HSE06 hybrid DFT gives Ba3W2O9 [R-3c] a computed bandgap of 5.03 eV.
rVV10 gives a two-dimensional (2D) nanosheet of VPtS2Se2 [C2/m] (2-layer stack) a computed bandgap of 0.00 eV.
HSE06 hybrid DFT gives CsK2Mg3H9 [R-3m] a computed bandgap of 3.68 eV.
HSE06 hybrid DFT gives Zr2AgNiCu2In2 [P-4m2] a computed bandgap of 0.00 eV.
PBE0 gives LaY2Al3O9 [Cm] a computed bandgap of 4.48 eV.
HSE06 hybrid DFT predicts that Co2Fe3Cr(PO4)6 [R3] has a computed bandgap of 0.86 eV.
HSE06 hybrid DFT gives Y2CoPt [P4/mmm] a computed bandgap of 0.00 eV.
r2SCAN+U+rVV10 predicts that Na3Li3CrBr8 [C2/m] has a computed bandgap of 1.12 eV.
HSE06 hybrid DFT gives dibasic lead sulfate [Cmcm] a computed bandgap of 3.84 eV.
HSE06 hybrid DFT gives CsKRbBiF6 [R3] a computed bandgap of 6.32 eV.
Experimentally, unstrained ScS (Fm-3m) has a band gap of 0 eV (metallic, no gap). M06-SX gives rock-salt ScS [Fm-3m] (-0.75% uniaxial strain along [001]) a computed bandgap of 0.00 eV.
sX-LDA predicts that Mg2STe [P3m1] has a computed bandgap of 1.98 eV.
r2SCAN meta-GGA gives YPdSi [Imm2] a computed bandgap of 0.00 eV.
HSE06 hybrid DFT predicts that CuBe2GaS4 [I-4] has a computed bandgap of 3.36 eV.
GGA-PBEsol predicts that Ti4NbCo [P4/mmm] (+6.75% shear, axes [001] and [100]) has a computed bandgap of 0.00 eV.
r2SCAN meta-GGA gives Zr2N [P42/mnm] a computed bandgap of 0.00 eV.
When UCu2Si2 (I4/mmm) is measured, the band gap is 0 eV (a metal, no gap). HSEsol gives UCu2Si2 [I4/mmm] a computed bandgap of 0.00 eV.
r2SCAN meta-GGA predicts that Au8Ga [Immm] has a computed bandgap of 0.00 eV.
Experimentally, unstrained MnGa4 (Im-3m) has a band gap of 0 eV (a metal, no gap). OFR2 gives MnGa4 [Im-3m] (+2% biaxial strain in the (001) plane, other dimensions held) a computed bandgap of 0.00 eV.
In experiments on CaFeOSe (Pnma), the band gap is 1.83 eV (orthorhombic layered, corner-shared FeSe2O2 tetrahedra, single crystal, 300 K, single-crystal optical absorption). HSE06 hybrid DFT predicts that CaFeOSe [Pnma] has a computed bandgap of 3.05 eV.
r2SCAN meta-GGA gives KSc(SO4)2 [P-3m1] a computed bandgap of 4.69 eV.
r2SCAN meta-GGA gives Rb2Sn2O3 [R-3m] a computed bandgap of 1.38 eV.
GW (G0W0 from r2SCAN) predicts that lithium carbodiimide [I4/mmm] has a computed bandgap of 6.38 eV.
r2SCAN meta-GGA gives SrPbTeO6 [P312] (constrained to the SrSnTeO6 lattice) a computed bandgap of 2.74 eV.